The (110) facet of inverse Heusler Fe2CoSi (thickness t = 7.8 Å) was studied in DFT-LDA, where its largest spin moment on one atom equals 2.550 μB.
RuSbAs [No. 31] was studied in r²SCAN, where its volume equals 19.1 Å³/atom.
In the lab, AgAsSe2 (R-3m) shows a volume of 22.54 Å³/atom (diffraction). AgAsSe2 [P3m1] was studied in r2SCAN+rVV10, where its volume equals 26.6 Å³/atom.
Within N12, SiCO4 [No. 1] (remark: doubtful: it includes the strain energy of another functional's geometry) is found to have an energy of formation of -1.88 eV/atom.
Ba3GeI2 [Fddd] was studied in r2SCAN+rVV10, where its electron mass (along b) equals 0.40 m_e, its electron mass (along a) equals 0.43 m_e and its electron mass (along c) equals 0.48 m_e.
Within r²SCAN, the Co-Al compound CoAl2 [No. 123] is found to have a shear modulus of 82.1 GPa, a Young's modulus of 205 GPa, a Poisson ratio of 0.25, a density of 4.27 g/cm³, a hydrostatic bulk modulus of 133 GPa and a universal anisotropy index of 0.93.
wurtz-stannite Li2CdGeO4 was studied in harmonic phonons in HSE06 (as a correction to r2SCAN's), where its root-mean-square displacement of Ge along one axis at 298 K by HSE06 equals 0.0739 Å and its mean frequency of Ge's vibrations by HSE06 equals 298 cm⁻¹.
Within MACE-MPA-0 (machine-learned potential), CaZrTi2O7 (calcium zirconium titanium oxide) [No. 5] is found to have a lowest optical phonon at the zone centre (negative if imaginary) of 101.8 cm⁻¹.